ZrCo3Si2 in P6/mmm / r²SCAN / electron occupation of the 4d subshell per zirconium atom: 3.1 / occupied Zr 4d band center relative to the Fermi level: -2.83 eV / electron occupation of the 3d subshell per cobalt atom: 8.0 / occupied Co 3d band center relative to the Fermi level: -2.13 eV / electron occupation of the 3p subshell per silicon atom: 2.9 / occupied Si 3p band center relative to the Fermi level: -4.58 eV
Hg2Cd3Te5 in R3m / r²SCAN (remark: doubtful: the gap is so narrow that the bands may be inverted) / directionally averaged hole effective mass (harmonic mean): 0.072 m_0
Zn2Mg5Ca in Immm / r²SCAN / unscreened Drude plasma frequency ħω_p: 5.88 eV / minimum unscreened ħω_p over polarizations: 5.04 eV / energy of the lowest plasmon mode: 11.04 eV / plasmonic FOM (−Re ε/Im ε) at 633 nm: 0.96 / solar absorptance of an opaque sample: 24 % / T_lum (film thickness 10 nm): 21 %
KNaSeO4 in I-4 / HSE / calculated lowest direct bandgap: 5.90 eV / calculated electronic band gap Eg with SOC included: 5.87 eV
CoGeRuO6 in P-31c / r²SCAN+U (remark: metallic, and in good metals electrons carry most of the heat) / B/G ratio: 1.97 / vl: 6.69 km s⁻¹ / shear wave velocity: 3.68 km s⁻¹ / average sound speed v_avg: 4.10 km s⁻¹ / Debye temp.: 563 K / κL,min: 1.7 W/m·K
Am4SmSe5 in R-3m / r²SCAN+rVV10 / shortest Sm–Se bond length: 2.95 Å / shortest Am–Se bond length: 2.98 Å
amorphous C57B26N17 at 3.122 g/cm³ / r²SCAN+rVV10 (remark: a learned potential made the glass) / modulus of elasticity in tension: 608 GPa / average CN: 3.73 / avg. bond length: 1.536 Å / per-atom formation energy: 0.191 eV/atom / pressure: 17 GPa
Hg2CuBSe4 in I-4 / GGA-PBEsol (remark: without LO-TO splitting) / top zone-centre optical mode: 545 cm-1
α-quartz silicon(IV) oxide in P3221, B_Si–Al_Si / HSE (remark: the host may rearrange around Al_Si–B_Si(0)) / binding energy Eb (> 0 is attractive) for (Al_Si-B_Si)^{×} from Al_Si^{×} + B_Si^{×}: 1.30 eV
Ti6Sr2O11N2 in Cm / r²SCAN / electron occupation of the 3d subshell per titanium atom: 2.0 / centre of gravity of the occupied Ti 3d states with respect to the top of the valence band: -3.45 eV / electron occupation of the 2p subshell per oxygen atom: 5.0 / centre of gravity of the occupied O 2p states with respect to the top of the valence band: -3.08 eV / electron occupation of the 2p subshell per nitrogen atom: 4.2 / centre of gravity of the occupied N 2p states with respect to the top of the valence band: -1.44 eV
Sr2ZnWO6 in Fm-3m, holes / HSE06 + spin-orbit coupling / 600 K Seebeck coefficient when doped to 1e+18 carriers per cubic centimeter: 784 μV/K / 600 K Seebeck coefficient when doped to 1e+19 carriers per cubic centimeter: 586 μV/K / 600 K Seebeck coefficient when doped to 1e+20 carriers per cubic centimeter: 390 μV/K / 600 K Seebeck coefficient when doped to 1e+21 carriers per cubic centimeter: 205 μV/K
Pb2FeTaO6 (lead ferrotantalate) in Pmm2 / MS2 (remark: not the ground state) / density of states within about 0.2 eV of the Fermi energy: 0.069 states/eV per atom / spin polarization P close to the Fermi level: -45.65 % / largest local spin magnetic moment μ_spin: 4.032 Bohr magnetons; vs measured: Pb2FeTaO6 (alloy, R3m): ordered moment = 3.08 μB (for Fe, 10 K, neutron powder diffraction)
TiSrSi3O9 in P-6c2 / r²SCAN / effective mass of holes in the a–b plane: 7.3 m_0 / effective hole mass along the crystallographic c axis: 1.2 m_0
InCuSrSe3 in P21/m / r²SCAN+rVV10 / B/G ratio: 1.88 / vl: 3.91 km s⁻¹ / shear wave velocity: 2.18 km s⁻¹ / average sound speed v_avg: 2.43 km s⁻¹ / Debye temp.: 250 K / κL,min: 0.55 W/m·K
CuSr2O2Br in R-3m, F_O / HSE / (+/0) thermodynamic transition level above the valence band edge: 3.15 eV / (+/0) thermodynamic transition level below the conduction band edge: 1.04 eV / (0/−) thermodynamic transition level above the valence band edge: 3.16 eV / (0/−) thermodynamic transition level below the conduction band edge: 1.03 eV
ZnCoF4 in P21/c / r²SCAN+U / stiffness matrix element C11: 155 GPa / stiffness matrix element C12: 103 GPa / stiffness matrix element C13: 93.7 GPa / stiffness matrix element C22: 129 GPa / stiffness matrix element C23: 99.4 GPa / stiffness matrix element C33: 185 GPa
rhombohedral Co7Gd2 / r²SCAN / ρλ along the worst axis: 25.2 ×10⁻¹⁶ Ω m² / charge-current spin polarization Pj: -67 %
Li4P2S6 (lithium hexathiohypodiphosphate) in P-3m1 / r²SCAN / energy separation ΔE to the next valence band: 0.01 eV
MgPtB2O6 in R-3, T/K = 600 / r²SCAN / median group velocity of heat-carrying phonons along the direction of highest thermal conductivity: 2.9 km s⁻¹ / median lifetime of the phonons responsible for heat conduction along the easiest heat-flow direction: 9.7 ps
ZnGa2GeP4 in I-4, start: r²SCAN / GW (G0W0 from r²SCAN) / calculated energy gap: 1.79 eV
LaGe (lanthanum monogermanide) in Cmcm, (021) slab, La termination above Ge / r²SCAN / perpendicular relaxation of the outermost lanthanum atoms away from the slab's central plane: -0.02 Å
VMg3O4 in P2/c / r²SCAN+U and HSE06 / optical permittivity ε_opt: 3.47 / ε_ionic: 5.92 / optical index n: 1.86 / birefringence Δn: 0.064 / optical reflectivity at photon energies below Eg: 0.091 / electronic polarizability volume: 8.18 Å³ per formula unit
Tb3ONSe2 in C2/m, substitutional vanadium on the Tb site, most favourable growth environment for this defect, position 4i, (x, y, z) = (0.39, 0, 0.06) / r²SCAN with HSE06 band edges (remark: further charges may be stable) / defect formation enthalpy with the Fermi energy at midgap: 2.26 eV
ZnMgS2 in R3m, constrained to the MgZnSe2 lattice / DSH / calculated energy gap: 3.65 eV
Ti2WSi2C5 in R3m, at 7.5 gigapascals / TM / density of states within about 0.2 eV of the Fermi energy: 0.322 states/eV per atom
NaYO2 (sodium yttrium oxide) in C2/c, T/K = 600 / r²SCAN / κph: 2.7 W/m·K / κ_lat without phonon-isotope scattering: 2.7 W/m·K / lattice thermal conductivity including grain-boundary scattering (100 nm grains): 2.3 W/m·K / phonon thermal diffusivity Dph: 0.94 mm²/s / isochoric volumetric heat capacity: 2.91 MJ/(m³ K) / Cv-weighted anharmonic phonon linewidth as % of frequency: 5.8
amorphous Al52Si25Y23 oxide / a learned potential / specific mass: 3.309 g cm⁻³ / number density of atoms: 77.482 atoms/nm³ / cation coordination number (average): 4.751
LaCuAlGa2 in Fmm2 / GGA-PBEsol / density of states within about 0.4 eV of the Fermi energy: 0.326 states/eV per atom / ω_max(Γ) of the simulation cell: 325.0 cm-1 / formation energy referenced to the I4mm phases of LaCuGa3 and LaCuAl3: 23.35 meV atom⁻¹
cubic Y2O3 in Ia-3, Ca on Y's site next to N on O's site / HSE / spin magnetic moment in the +3 charge state: 1 Bohr magnetons / spin magnetic moment in the +2 charge state: 2 Bohr magnetons / spin magnetic moment in the +1 charge state: 1 Bohr magnetons / spin magnetic moment in the -1 charge state: 1 Bohr magnetons / spin magnetic moment in the -2 charge state: 0 Bohr magnetons
In2HfY2 in Immm / GGA-PBEsol / compression modulus: 71 GPa
Sn2Mg2P3As in C2 / SCAN0 / calculated smallest direct gap: 2.824 eV
GaTeSiAs in P3m1 / rev-vdW-DF2 / frequency of the lowest Γ-point optical mode (negative values denote imaginary frequencies): 59.85 cm-1